PET-MAD, harmonic, on a structure that the potential relaxed and DFT didn't gives Ca2LaGaS5 (space group Pnma) an ω_upper/ω_lower of the lowest phonon gap (MLIP, 1 if none) of 1, a zero-point vibrational energy (ZPVE) from a machine-learning interatomic potential of 35.3 meV/atom and a harmonic lattice entropy at 298 K from ML force field phonons of 279.0 J/(mol K). r2SCAN predicts that spinel CuIr2S4 has an E above hull of 0.0 meV/atom, a cohesive energy per atom of 4.77 eV per atom, a density of states at the Fermi level of 0.56 per eV per atom, a Sommerfeld parameter γ from the bare DOS at E_F of 9.24 mJ/(mol K²), a crystallographic density D_x of 8.00 g cm⁻³ and a DFT+SOC formation energy of -0.501 eV per atom. In experiments on it, the density is 7.84 g/cm³ (cuproiridisite). r2SCAN gives Ti6Rh2N (space group P21/c) an E above hull of 120 meV/atom, a cohesive energy per atom of 5.67 eV per atom, a density of states at the Fermi level of 0.85 per eV per atom, a Sommerfeld parameter γ from the bare DOS at E_F of 18.09 mJ/(mol K²) and a crystallographic density D_x of 6.29 g cm⁻³. PBEsol+DMFT predicts that Zr2Fe2Al (space group Immm) has a Sommerfeld coefficient γ of 13.465 mJ/(mol K²). harmonic phonons (r²SCAN, with PBEsol+U's Born charges) predicts that KOsO3 (space group Pm-3m) has an upper bound over lower bound of the lowest forbidden phonon frequency range (DFT-r2SCAN, 1 if there is none) of 1.3, a r2SCAN-calculated energy of zero-point motion of 63.4 meV/atom, a harmonic vibrational entropy at 298 K from r2SCAN of 98.0 J/(mol K), a constant-volume heat capacity at 298 K (r2SCAN, harmonic approximation) of 98.0 J/(mol K) and a frequency of the octahedral rotation mode with the r²SCAN functional (negative means imaginary) of 155 cm⁻¹. r2SCAN gives amorphous Mo47N33W20 (remark: a learned potential made the glass) a density of states at the Fermi level of 0.50 per eV per atom and a noninteracting Sommerfeld coefficient of 1.4 ×10⁻⁴ k_B/K per atom. r2SCAN predicts that HfNb3C4 (space group Cmmm) has an E above hull of 3 meV/atom, a cohesive energy per atom of 7.77 eV per atom, a density of states at the Fermi level of 0.35 per eV per atom, a Sommerfeld parameter γ from the bare DOS at E_F of 6.56 mJ/(mol K²), a crystallographic density D_x of 9.10 g cm⁻³ and a DFT+SOC formation energy of -0.758 eV per atom. PBEsol+DMFT gives Zr2TiPt4Si4 (space group Immm) (uniaxially strained by +2.4% along [010]) a Sommerfeld coefficient γ of 5.97 mJ/(mol K²). r2SCAN gives Mg5SSe4 (space group Immm) a frequency of the lowest Γ-point optical mode (negative values denote imaginary frequencies) of 97.01 cm⁻¹, an average linear thermal expansion coefficient at 300 K of 16.76 ppm/K, a thermodynamic Grüneisen parameter γ_th at 300 K of 1.788, an isobaric heat capacity at 300 K of 239.5 J/(mol K) and a third-law entropy at 298.15 K of 315.2 J/(mol K). r²SCAN+rVV10 predicts that amorphous La2O3–TiO2–Y2O3 (61.7 mol% La2O3, 26.1 mol% TiO2, 12.2 mol% Y2O3) (remark: a learned potential made the glass) has a S_vib at T = 300 K of 2.97 k_B per atom and an E_ZPE of 53.7 meV/atom. r²SCAN+U gives Cu8O7 (space group I-4m2) an E above hull of 98 meV/atom, a density of states at the Fermi level of 0.13 per eV per atom, a Sommerfeld parameter γ from the bare DOS at E_F of 4.5 mJ/(mol K²) and a crystallographic density D_x of 6.11 g cm⁻³. PBEsol+DMFT gives L12 Ni3Sn (space group Pm-3m) a Sommerfeld coefficient γ of 9.136 mJ/(mol K²). Experiment gives Ni3Sn (P63/mmc) a Sommerfeld coefficient of 9 mJ/(mol K²) (from the heat capacity, on a polycrystal).